Simulation summary

| Compound | Space group | System | Method | Volume per atom [Å3/atom] | expt. |
|---|---|---|---|---|---|
| GaAlP$_2$ | P3m1 | - | WC | 20 | - |
| KNiPS$_4$ | P4$_2$/mnm | - | PBEsol | 26 | - |
| AuCu3-type YPt$_3$ | - | - | PET-MAD-S 1.6 (machine-learned potential) | 17 | volume = 16.84 Å³/atom (diffraction) |
| Sn$_3$Se$_2$Te | Immm | - | PBE | 29 | - |
| PtCu$_3$ | Pmmm | - | PBE | 13 | - |
| RbAlMo2O8 | P-3m1 | - | r²SCAN | 17 | - |
| TlLuBi$_2$O$_4$I$_2$ | P4/mmm | - | r2SCAN+rVV10 | 21 | - |
| GaAlAsSb | Pmm2 | +2% uniaxial strain along [100] | PBE | 27 | - |